First-principles data

Ba2SrCa2(BO3)3Cl in C2221 was studied in DFT-r2SCAN, where its E_form equals -3.07 eV/atom.
SrGa2As2O7 in R32 was studied in DFT-r2SCAN, where its E_form equals -2.01 eV/atom.
LiCr2TaO6 in R3 was studied in r²SCAN+U, where its E_form equals -2.64 eV/atom.
CaYAg10 in Pmmm was studied in DFT-r2SCAN, where its E_form equals -0.12 eV/atom.
Ca6Mg2CN in P4/mmm (superlattice period 1 + 1) was studied in DFT-PBEsol, where its E_form equals -0.16 eV/atom.
Ba6Se3I2 in C2/m was studied in r²SCAN+rVV10, where its E_form equals -1.87 eV/atom.
YRu2GeSi in I4mm was studied in DFT-r2SCAN, where its E_form equals -0.85 eV/atom.
Within DFT-r2SCAN, Be3CoS4 in Pmn21 is found to have an E_form of -1.00 eV/atom.
SrAg2SnS4 in I222 was studied in PET-OMAD-S+D3(BJ) (machine-learned potential), where its E_form equals -0.83 eV/atom.
ordered SnS1.5Se0.5 in C2/m was studied in rev-vdW-DF2, where its E_form equals -0.46 eV/atom.
Within DFT-r2SCAN, YNi3Pt2 in P6/mmm is found to have an E_form of -0.55 eV/atom.
Within PET-MAD-S 1.6 (machine-learned potential), CaAu2Si in R-3m is found to have an E_form of -0.48 eV/atom.
Within DFT-r2SCAN, Cu18Au6TlTe in Amm2 is found to have an E_form of -0.03 eV/atom.
Within r²SCAN+rVV10, BaAsH in P21/m is found to have an E_form of -0.91 eV/atom.
Within DFT-PBEsol, Sc2Ag4Cu2B in I4/mmm is found to have an E_form of 0.06 eV/atom.
CdGeGa2O5 in P3m1 was studied in DFT (LDA) (remark: doubtful: it includes the strain energy of another functional's geometry), where its E_form equals -1.53 eV/atom.
Within DFT-r2SCAN, scheelite-type LiBiF4 is found to have an E_form of -2.80 eV/atom.
Mg2InSbO6 in R3 was studied in DFT-HSE06, where its E_form equals -2.06 eV/atom.
Within DFT-HSE06, LaYTe2O2 in Aea2 (remark: doubtful: it includes the strain energy of another functional's geometry) is found to have an E_form of -2.48 eV/atom.
In the lab, PtS2 (P-3m1) shows a formation enthalpy of -110.1 kJ/mol (298 K). Within PET-MAD-S 1.6+D3(BJ) (machine-learned potential), PtS2 in P63mc is found to have an E_form of -0.54 eV/atom.
Within DFT (LDA), ZrTeFI in R3m is found to have an E_form of -1.91 eV/atom.
Within PET-OMat-S (machine-learned potential), La3Fe2Co6Ni in R-3m is found to have an E_form of -0.07 eV/atom.
Within DFT-PBEsol, ordered Sr0.2Ba0.8O in C2/m is found to have an E_form of -2.67 eV/atom.
Within DFT-r2SCAN, CaGdIrPt in Amm2 is found to have an E_form of -0.80 eV/atom.
Within DFT-r2SCAN, K3TaSeTe3 in Cm (Cm-ordered, unlike-pair fraction 44%) is found to have an E_form of -1.05 eV/atom.
Within r²SCAN+rVV10, CaMg4Se4S in I4/m is found to have an E_form of -1.66 eV/atom.
MgPtBi in F-43m was studied in DFT-r2SCAN, where its E_form equals -0.60 eV/atom.
Cs2AgBiBr6 double perovskite was studied in PBE+D3, where its E_form equals -1.14 eV/atom.
Within MACE-MPA-0 (machine-learned potential), LaY2LuO6 in P3m1 is found to have an E_form of -3.63 eV/atom.
Within DFT-r2SCAN, Y3RuO6 in R-3 is found to have an E_form of -3.14 eV/atom.
As measured, LaCoO3 (R-3c) has a formation enthalpy of -1232 kJ/mol (powder, 298.15 K, acid solution calorimetry). LaCoO3 in Pnma was studied in r²SCAN+U, where its E_form equals -2.55 eV/atom.
Y10Os2Br15 in P-1 was studied in r²SCAN+rVV10, where its E_form equals -1.70 eV/atom.